Compound & Space group & Case & experiment & Theory & Result \\
\hline
Tl3NbSe4 & I-43m & - & - & r2SCAN+rVV10 & equilibrium crystal shape (ECS) elongation 1; equilibrium crystal shape (ECS) flatness 1; percentage of total facet area from the dominant form in the equilibrium morphology 89 %; ⟨γ⟩_Wulff 0.263 J/m^2; formation energy of a 5 nm nanoparticle -0.612 eV per atom; equilibrium morphology sphericity 0.93 \\
Nb5Ga3 & I4/mcm & - & formation enthalpy -212 kJ/mol (by direct synthesis calorimetry) & DFT (LDA) & E_f -0.37 eV per atom \\
1T-NbS2 & - & neutral S vacancy (V(S)), S-rich conditions & - & r2SCAN+rVV10 & defect formation energy (no ionic relaxation) 3.22 eV; ΔM_tot 0.0 μ_B \\
K2H2P2O6·H2O & P21/c, no. 14 & - & - & DFT (r2SCAN) & hole effective mass perpendicular to the bc plane 4.9 m_e; hole effective mass along the b axis 7.6 m_e; mh* (∥ c) 48 m_e \\